crystal; symmetry; functional; estimated energy of Ce³⁺'s 5d-4f emission [eV]
orthorhombic CaGeN2; Pca2_1, no. 29; an estimate of Ce³⁺'s light (r²SCAN+U ΔSCF and a learned potential's force constants, scaled to measurement); 2.09
orthorhombic CsGdSiS4; P2_12_12_1, no. 19; an estimate of Ce³⁺'s light (r²SCAN+U ΔSCF and a learned potential's force constants, scaled to measurement); 2.67